formula & space group & case & theory & driving force to decompose in water at pH 7 and 1.23 V [eV per atom] & share of its atoms other than O and H that dissolve or leave as gas at pH 7 and 1.23 V [%] & volume of the solids with oxygen that it turns into at pH 7 and 1.23 V, over its own \\
\hline
Na2Ni2Mo3O12 & Pna2_1 & pH: 7 & a Pourbaix diagram (r²SCAN+U, with tabulated energies of ions and oxides) & 0.09 & 100 & 0.0 \\